First-principles data

HSE06+BSE gives K2WO4 (potassium tungstate) [#121] a binding energy of the first direct exciton of 3.170 eV, a lowest bright exciton energy of 3.114 eV and a 589 nm refractive index with excitonic contributions included of 1.555. DFT (r2SCAN) gives Mg3BN3 (magnesium boron nitride) [#194] (-0.5% biaxial strain in the (11-20) plane) an atomic volume of 12.3 Å³/atom. Measurements on unstrained Mg3BN3 (P63/mmc) find a volume of 12.46 Å³/atom (diffraction). r2SCANh gives rutile iron(II) fluoride [#136] a computed energy band gap of 2.88 eV. r2SCAN with spin–orbit coupling gives holes in double perovskite ScBa2SbO6 a highest power factor normalised by the relaxation time at 300 K of 34 ×10¹⁰ W/(m K² s), a highest power factor normalised by the relaxation time at 600 K of 59 ×10¹⁰ W/(m K² s) and a highest power factor normalised by the relaxation time at 900 K of 70 ×10¹⁰ W/(m K² s).